First-principles data

Crystal; Space group; Case; Theory; Result; expt.
MgZn3O4; P3m1; +2.25% uniaxial strain along [0001], other dimensions held; PBE0; calculated smallest direct gap 3.531 eV; Mg0.25Zn0.75O (alloy, wurtzite, P63mc): band gap 3.8 eV (film, 300 K, optical absorption)
trigonal Cu2CaSe2; P-3m1, #164; -; DFT-HSE06; "calculated smallest direct gap 1.833 eV; hole effective mass (harmonic mean over directions) 0.332 mₑ"; -
orthorhombic Al2InAs3; Imm2, #44; at p = 4 GPa; DFT-HSE06; calculated smallest direct gap 2.097 eV; -
cubic GeF4; I-43m, #217; -; DD-r2SCANH; "calculated smallest direct gap 13.06 eV; median optical transition energy E_med 21.54 eV"; -
ilmenite-type MgGeO3; -; +1% [0001] uniaxial strain, lateral dimensions fixed; DFT (LDA); calculated smallest direct gap 4.094 eV; unstrained MgGeO3 (Pbca): optical gap 5.68 eV (polycrystal, 295 K, diffuse reflectance)
trigonal TiRaSeO6; P312, #149; at p = 6 GPa; DFT-HSE06; calculated smallest direct gap 3.379 eV; -
trigonal InNaSe2; P-3m1, #164; -2% (0001) biaxial strain; DFT (LDA); calculated smallest direct gap 1.216 eV; -
Hg3GeO4; P1; -0.75% biaxial strain in the (100) plane; rev-vdW-DF2; calculated smallest direct gap 2.087 eV; -